r2SCAN predicts that As2Ni8Si (C2/m, #12) has a reflectance at 450 nm of 44 %, a reflectance at 550 nm of 54 %, a reflectance at 633 nm of 57 % and a reflectance at 650 nm of 58 %.
r2SCAN + SOC predicts that AgNi6S8 (R-3, #148) has a μ₀M_spin of 0.12 T.
r2SCAN with HSE06 band edges gives a vacant Te site in Mg2O7Te2 (Cm, #8) (crystallographic site 2a located at 0.72, 0, 0.37) a charge-state transition level (1+/1−) referenced to the VBM of 1.96 eV, a charge-state transition level (1+/1−) under the CBM of 2.54 eV, a charge-state transition level (1−/2−) referenced to the VBM of 2.63 eV and a charge-state transition level (1−/2−) under the CBM of 1.86 eV.
r2SCAN gives Y2Pd4AlSn (P-3m1) an Y 4d orbital occupancy per atom of 1.9, an occupied Y 4d band center relative to the Fermi level of -2.53 eV, a Pd 4d orbital occupancy per atom of 9.3, an occupied Pd 4d band center relative to the Fermi level of -3.38 eV, an Al 3p orbital occupancy per atom of 2.2 and an occupied Al 3p band center relative to the Fermi level of -2.80 eV.
PBEsol gives a neutral vacant Pd site (next to 9 Pd and 3 Ti) in Pd5Ti2 (P-1, #2) (supercell of 28 atoms) a DOS within ~0.4 eV of E_F of 0.743 states/eV per atom.
PBEsol gives Hf incorporated on the Mo sublattice in Mo2RhTi2 (I4/mmm, #139) (1-in-10 replacement) a DOS within ~0.4 eV of E_F of 0.601 states/eV per atom.
r2SCAN+rVV10 gives SrBi4S7 (Cm) an average Bader volume of Sr of 18.7 Å^3, an average Bader volume of Bi of 23.0 Å^3 and an average Bader volume of S of 29.4 Å^3.
r2SCAN predicts that NbTe4 (P4/mcc) has a formation energy from the elements of -0.36 eV atom⁻¹.
r2SCAN predicts that AlCuV2 (P2_1/m, #11) has an average Bader volume of V of 12.4 Å^3, an average Bader volume of Cu of 17.0 Å^3 and an average Bader volume of Al of 10.8 Å^3.
r2SCAN gives alpha-MnS a dE_g/dP of -42.8 meV/GPa, a calculated volume deformation potential of the band gap a_V of 3.59 eV, a calculated rate of change of the minimum vertical gap with the natural logarithm of volume of 3.52 eV, a d ln μ/d ln V of the magnetic moment μ of 0.22 and a K of 83.8 GPa. Experiment gives it a bulk modulus of 81 GPa (298 K, isothermal).
LDA gives AlCu (Pm-3m, #221) (biaxially strained by +2.4% in the (001) plane) a lowest optical phonon frequency at Γ (imaginary shown as negative) of 249.6 cm^-1.
EV93 gives a sheet of CuGeO3 (C2/m) (1 layer) (remark: not the ground state) a largest atomic spin magnetic moment of 0.632 μB.
PBEsol gives Hg2MgSeTe2 (Cm, #8) a lowest optical phonon frequency at Γ (imaginary shown as negative) of 22.79 cm^-1, an average κ_L at room temperature of 0.961 W/m·K and an isotopically pure lattice thermal conductivity κ_pure at room temperature, averaged over x, y and z of 0.962 W/m·K.
r2SCAN gives 21H-CSi (at T = 600 K) a percentage ratio of third-order to harmonic forces under classical thermal sampling of 15, a 4ph percentage of the scattering rate of heat-carrying modes of 3 and a tunnelling contribution as a percentage of thermal conductivity of 2.
r2SCAN gives MoIr3 (P63/mmc) (-0.75% biaxial strain in the (0001) plane) a V/N of 14.2 Å³ per atom. As measured, unstrained MoIr3 (P63/mmc) has a volume of 14.29 Å³/atom (diffraction).
r2SCAN predicts that beta-Cu2V2O7 (C2/c) has an elastic stiffness constant C11 of 76.5 GPa, an elastic stiffness constant C12 of 53.8 GPa, an elastic stiffness constant C13 of 62.4 GPa, an elastic stiffness constant C22 of 147 GPa, an elastic stiffness constant C23 of 90.3 GPa and an elastic stiffness constant C33 of 176 GPa.
r2SCAN with HSE06 band edges gives a vacant O site in breyite (CaO3Si) (P-1, #2) (Wyckoff position 2i (0.41, 0.38, 0.41)) (remark: further charges may be stable) a charge-state transition level (2+/0) referenced to the VBM of 3.20 eV and a charge-state transition level (2+/0) under the CBM of 3.39 eV.
HSE06 gives a NaS2Tm(10-14) slab (R-3m, #166) (S-terminated, with NaTm beneath, from the bulk band edges) (remark: 4f levels left out) a surface ionization potential (IP) of 5.84 eV.
r2SCAN predicts that CoNdSb2 (P4/nmm, #129) has a μ_net without 4f moments of 0.00 μB per formula unit.
r2SCAN predicts that an In2Ti3(10-11) slab (R-3m, #166) (11.7-Å-thick slab) (remark: doubtful) has a DOS within ~0.2 eV of E_F of 0.609 states/eV per atom, a spin polarisation near the Fermi level of 7.75 % and a largest atomic spin magnetic moment of 1.074 μB.
r2SCAN + SOC predicts that CsCl-type FH4N has a SO split-off energy of 0.058 eV, a VB spin splitting of 0.00 meV and a conduction-band spin splitting Δ_c of 0.00 meV.
r2SCAN gives Cr2Na2S6Ti (C2/m, #12) a Néel temperature T_N of 34 K, a mean-field transition temperature T_MF of 87 K, a paramagnetic Curie temperature θ_p of 14 K, a magnon band width of 21 meV and a largest spin-wave velocity of 4.4 km/s.
r2SCAN+rVV10 predicts that CHgN2 (P2_1/c, #14) (biaxially strained by -1.5% in the (010) plane) has a lowest optical phonon frequency at Γ (imaginary shown as negative) of 30.66 cm^-1.
HSE06 gives C10H12O2S4W (P-1, #2) a calculated E_gap of 1.87 eV.